DFT results

We ran r2SCAN meta-GGA on tetragonal CuPt6Sb (P4/mmm) and found that its formation energy is -0.16 eV per atom. When VCrIr6 (P4/mmm) is calculated with OFR2, the formation energy is -0.35 eV per atom. We ran r2SCAN+rVV10 on monoclinic As2Ir4Si3Te3 (C2) and found that its formation energy is -0.51 eV per atom. We ran r2SCAN meta-GGA on rhombohedral C4Cs3F4O12Pb5PoRb (R3m) and found that its formation energy is -1.81 eV per atom. When orthorhombic CGe3Hf2Si2 (Cmm2) is calculated with HSE06 hybrid DFT (remark: doubtful: it includes the strain energy of another functional's geometry), the formation energy is 0.19 eV per atom. When rhombohedral CPd2 (R-3m) is calculated with r2SCAN meta-GGA, the formation energy is 0.24 eV per atom. When Cs4Sr4P2BiAs (I4mm) is calculated with r2SCAN meta-GGA, the formation energy is -0.93 eV per atom. We ran r2SCAN meta-GGA on triclinic Al2Ga5Zn2 (P-1) and found that its formation energy is 0.10 eV per atom. When monoclinic Bi4Ca2Sr3 (P21/c) is calculated with r2SCAN+rVV10, the formation energy is -1.08 eV per atom. When Cu2AsSe4 (P-42m) is calculated with r2SCAN meta-GGA, the formation energy is -0.11 eV per atom. We ran DFT (PBEsol) on tetragonal ordered Mg0.5Hg0.5GeP2 (I-4) and found that its formation energy is -0.15 eV per atom. We ran DFT (PBEsol) on hexagonal Ru2Ta (P63/mmc) and found that its formation energy is -0.15 eV per atom. We ran HSE06 hybrid DFT on orthorhombic Al2In2NSb3 (Amm2) and found that its formation energy is -0.10 eV per atom. We ran r2SCAN meta-GGA on NdPO4 (P21/c) and found that its formation energy is -3.27 eV per atom. In the lab, it shows a formation enthalpy of -1965 kJ/mol, or -3.394 eV/atom (monazite, powder, 298.15 K, high temperature drop solution calorimetry). When orthorhombic CaMn2O3 (Cmmm) is calculated with r2SCAN+rVV10 (remark: doubtful: it includes the strain energy of another functional's geometry), the formation energy is -2.25 eV per atom. We ran r2SCAN+rVV10 on Mg3MnTe4 (I-42m) and found that its formation energy is -0.90 eV per atom. We ran r2SCAN+rVV10 on Y3In3UTe8 (R-3m) and found that its formation energy is -1.10 eV per atom. When tetragonal Al3Ni2 (I4/mmm) is calculated with LAK (remark: doubtful: it includes the strain energy of another functional's geometry), the formation energy is -0.49 eV per atom. As measured, Al3Ni2 (P-3m1) has a formation enthalpy of -67.5 kcal/mol (298 K). We ran r2SCAN meta-GGA on orthorhombic BaLu2Se4 (Pnma) and found that its formation energy is -2.24 eV per atom. We ran r2SCAN meta-GGA on tetragonal Al3CuZr12 (P4/mmm) and found that its formation energy is -0.22 eV per atom. When tetragonal AsFSrZn (P4/nmm) is calculated with r2SCAN meta-GGA, the formation energy is -2.12 eV per atom. We ran SCAN on trigonal Ge3Sn4 (P-3m1) (remark: doubtful: it includes the strain energy of another functional's geometry) and found that its formation energy is 0.19 eV per atom. We ran r2SCAN meta-GGA on monoclinic CuGaLa (C2/m) and found that its formation energy is -0.48 eV per atom. We ran r2SCAN+U on Cr2GeO5 (P21/c) and found that its formation energy is -2.20 eV per atom.